Task: estimate the DFT-r2SCAN result for Ta in Im-3m (+2.4% uniaxial strain along [111]) (remark: doubtful: two programs disagree under PBEsol).
Answer: ρ(300 K) 16 uOhm cm
In the lab, unstrained Ta (Im-3m) shows a resistivity of 13.5 μΩ cm (bulk).

Q: What does DFT-r2SCAN give for TiIrGe in F-43m (remark: doubtful)?
A: The ρ(300 K) is 121 uOhm cm.

Task: estimate the DFT-r2SCAN result for MoPt in P-6m2 (on the lattice of MoRu).
Answer: ρ(300 K) 9 uOhm cm

Q: What does DFT-r2SCAN give for shandite-type Ni3Sn2S2 in R-3m?
A: The ρ(300 K) is 36 uOhm cm.
When it is measured, the resistivity is 40 μΩ cm (polycrystal, 98% dense, 300 K, Linseis LSR3-800).

Task: estimate the DFT-r2SCAN result for Ru4Al3Sn in Pmmm.
Answer: ρ(300 K) 11 uOhm cm

Task: estimate the DFT-PBEsol result for alpha-ThSi2-type LaSi2.
Answer: ρ(300 K) 20 uOhm cm
Experimentally, it has a resistivity of 236 μΩ cm (293 K).

Task: estimate the DFT-r2SCAN result for Sc3NiPd2 in P4/mmm.
Answer: ρ(300 K) 12 uOhm cm

Task: estimate the DFT-r2SCAN result for LaPd2Al in P6_3/mmc.
Answer: ρ(300 K) 20 uOhm cm

Q: What does DFT-PBEsol give for Zr3HfCN3 in Amm2?
A: The ρ(300 K) is 13 uOhm cm.

Q: What does DFT-PBEsol give for Y3ScPt4 in P4/mmm?
A: The ρ(300 K) is 15 uOhm cm.

Task: estimate the DFT-r2SCAN result for CaAu2 in Imma.
Answer: ρ(300 K) 13 uOhm cm